Calculated properties

Ti2AlN [P63/mmc] | r2SCAN meta-GGA | DOS within ~0.2 eV of EF 0.453 states/eV per atom
NiCu2Al [F-43m], (110) surface, 6.0 Å film | r2SCAN meta-GGA | DOS within ~0.2 eV of EF 0.475 states/eV per atom
niobium nitride [P-62m] | GGA-PBEsol | DOS within ~0.2 eV of EF 0.145 states/eV per atom | Drude plasma energy ħω_p averaged over directions 3.138 eV | ab-plane unscreened plasma frequency 3.153 eV | ωp ∥ c 3.109 eV | (ρλ)_avg over directions 30.67 10⁻¹⁶ Ω m² | (ρλ)_ab 30.13 10⁻¹⁶ Ω m² [experiment: NbN (Fm-3m): plasma energy 10.6 eV (film, ellipsometry), plasma energy 8.89 eV (film, Drude-Lorentz fit to a published dielectric function), plasma energy 7.17 eV (film, 295 K, Drude-Lorentz fit to published optical spectra)]
Ta3W3Al2 [R32] | GGA-PBE | DOS within ~0.2 eV of EF 0.857 states/eV per atom
gallium antimonide, isolated sheet, 2L, θ = 180°, Sb atop Sb | r2SCAN meta-GGA | DOS within ~0.2 eV of EF 0.390 states/eV per atom
alpha-zirconium, under 6 GPa pressure | optB86b-vdW | DOS within ~0.2 eV of EF 1.006 states/eV per atom | mean Fermi velocity ⟨vF⟩ 3.507 10⁵ m/s
TiSiN [I41md] | PW91 | DOS within ~0.2 eV of EF 0.767 states/eV per atom
WIrGe2 [Fm-3m] | GGA-PBEsol | DOS within ~0.2 eV of EF 0.574 states/eV per atom | mean Fermi velocity ⟨vF⟩ 4.935 10⁵ m/s | shear modulus (VRH average) 68.99 GPa | E_VRH 188.3 GPa | C11 384.8 GPa | C12 155.1 GPa
tetragonal CsO2 [I4/mmm], +2% biaxial strain in the (110) plane | r2SCAN+SOC | DOS within ~0.2 eV of EF 2.237 states/eV per atom | mean Fermi velocity ⟨vF⟩ 0.830 10⁵ m/s
rock-salt zirconium nitride [Fm-3m] | r2SCAN meta-GGA | DOS within ~0.2 eV of EF 0.322 states/eV per atom | mean Fermi velocity ⟨vF⟩ 10.53 10⁵ m/s
cubic titanium carbide, (001) plane strained biaxially by +1.2% | GGA-PBE | DOS within ~0.2 eV of EF 0.151 states/eV per atom | mean Fermi velocity ⟨vF⟩ 5.656 10⁵ m/s | strain energy Es 5.024 meV/atom | mean in-plane stress (negative in compression) 6.405 GPa
BaFe2HfO6 [P4/mmm], keeping the BaAl2HfO6 lattice | r2SCAN+rVV10 | DOS within ~0.2 eV of EF 0.367 states/eV per atom | spin polarisation in the vicinity of the Fermi level -40.10 % | max. atomic spin moment ms 2.414 μ_B
ZrTa2C3 [P-3m1] | r2SCAN+rVV10 | DOS within ~0.2 eV of EF 0.270 states/eV per atom
diamond-cubic Ge [Fd-3m], at 4 GPa | GFN1-xTB (tight binding) | DOS within ~0.2 eV of EF 0.035 states/eV per atom
NaCl-type lanthanum monotelluride, (111) biaxial strain, ε∥ = -4.5%, ε⊥ = 0 | WC | DOS within ~0.2 eV of EF 0.592 states/eV per atom | mean Fermi velocity ⟨vF⟩ 7.125 10⁵ m/s
TiMoC [I41md] | GGA-PBEsol | DOS within ~0.2 eV of EF 0.680 states/eV per atom | shear modulus (VRH average) 83.20 GPa | E_VRH 220.5 GPa | C11 458.3 GPa | C12 142.4 GPa | C13 112.7 GPa
rock-salt tantalum carbide [Fm-3m] | GGA-PBE | DOS within ~0.2 eV of EF 0.307 states/eV per atom | mean Fermi velocity ⟨vF⟩ 9.841 10⁵ m/s | Drude plasma energy ħω_p averaged over directions 8.300 eV | (ρλ)_avg over directions 6.957 10⁻¹⁶ Ω m² [experiment: plasma energy 7.9 eV (fit to optical phase data)]
γ-VH2 [Fm-3m] | r2SCAN meta-GGA | DOS within ~0.2 eV of EF 0.448 states/eV per atom | mean Fermi velocity ⟨vF⟩ 3.559 10⁵ m/s
Nb2ZrC3 [P-3m1] | r2SCAN meta-GGA | DOS within ~0.2 eV of EF 0.283 states/eV per atom | Drude plasma energy ħω_p averaged over directions 5.450 eV | ab-plane unscreened plasma frequency 5.586 eV | ωp ∥ c 5.167 eV | (ρλ)_avg over directions 11.71 10⁻¹⁶ Ω m² | (ρλ)_ab 11.24 10⁻¹⁶ Ω m²
FeB-type manganese monoboride(001) [Pnma], film thickness 8.2 Å | GGA-PBE | DOS within ~0.2 eV of EF 0.646 states/eV per atom | spin polarisation in the vicinity of the Fermi level 32.33 % | max. atomic spin moment ms 2.329 μ_B
Mg2PdZn(110) [P4/mmm], film thickness 9.1 Å | GGA-PBEsol | DOS within ~0.2 eV of EF 0.398 states/eV per atom
breithauptite (nickel antimonide) [P63/mmc], under 15 GPa pressure | WC | DOS within ~0.2 eV of EF 0.423 states/eV per atom
AuCuIn [F-43m] | GGA-PBE | DOS within ~0.2 eV of EF 0.394 states/eV per atom | mean Fermi velocity ⟨vF⟩ 10.97 10⁵ m/s
LaPb3 [Pm-3m], under 8 GPa pressure | r2SCAN+D3(BJ) | DOS within ~0.2 eV of EF 0.584 states/eV per atom